[r2SCAN+rVV10 with HSE06 band edges] LaSe2 (P21/c), Cl on Se's site, site 4e at 0.13 0.74 0.13, in the growth that favours it most (remark: further charges may be stable): formation energy with Fermi level at valence band top (charge +1) = 0.40 eV, formation energy with Fermi level at valence band top (charge 0) = 1.06 eV
[r2SCAN+U] RbK2UF6 (R3): energy above hull = 57 meV/atom, density = 3.99 g/cm³
[r2SCAN+rVV10 with HSE06 band edges] BP(100) [F-43m] with a HfSi(210) [Pnma] overlayer (remark: this method failed a lab check: a barrier's change between two metals on one substrate): electron barrier = 1.15 eV, hole barrier = 0.796 eV
[DFT (r2SCAN)] Mg3Ni2Ag (P4/mmm): field gradient Vzz (Ni) = -1.03 ×10²¹ V/m², field gradient's asymmetry (Ni) = 0.00, quadrupole coupling size (Ni) = 4.02 MHz, highest NQR line (Ni) = 2.01 MHz, field gradient Vzz (Ag) = 1.48 ×10²¹ V/m², field gradient's asymmetry (Ag) = 0.00
[r2SCAN+rVV10] La5Au2O2 (Fmmm): formation energy = -1.75 eV/atom
[DFT (r2SCAN)] YScIrO6 (P-31c): mean electron effective mass = 1.40 m_e
[r2SCAN+rVV10] Ba2BiFeS5 (Pnma): spin moment of Fe = 3.47 μB; vs expt.: ordered moment 3.78 μB (for Fe, at a low temperature, by neutron diffraction, on a powder)
[r2SCAN+rVV10] NbCo2NiSi5 (P3m1): density of states within about 0.2 eV of the Fermi level = 0.217 states/eV per atom
[DFT (r2SCAN)] Ca3PdCu8 (R3m): mean Bader charge (Ca) = 1.31 e, mean Bader charge (Pd) = -0.65 e, mean Bader charge (Cu) = -0.41 e
[DFT (r2SCAN)] PbGe2SSeTe (I4mm, no. 107): formation energy = -0.26 eV/atom
[hybrid DFT (HSE06)] a-SiO2, B_Si, mean across sites (remark: this method missed its lab check; a learned potential made the glass; HSE06 spreads holes too much in silica): vertical level above valence band (charge 0 to -1) = 4.74 eV, vertical level below conduction band (charge 0 to -1) = 2.76 eV, vertical level above valence band (charge -1 to 0) = 0.85 eV, vertical level below conduction band (charge -1 to 0) = 6.64 eV
[DFT (r2SCAN)] Y8Ga3Se4S (R-3m, no. 166): resistivity times mean free path along worst axis = 55.1 ×10⁻¹⁶ Ω m²